Experimental results

compound, source, unit cell volume [Å³]
"TiCl3 (R-3, hexagonal axes, Z = 6, diffraction)", lab-measured, 577
"MnSi (cubic, P213, Z = 4)", lab-measured, 94.82
"MnO (NaCl type, Fm-3m, Z = 4, 298 K)", lab-measured, 87.2
"YGaO3 (high-temperature hexagonal, LuMnO3 type, P63cm, 30 atoms per cell, quenched from 1950 C)", lab-measured, 370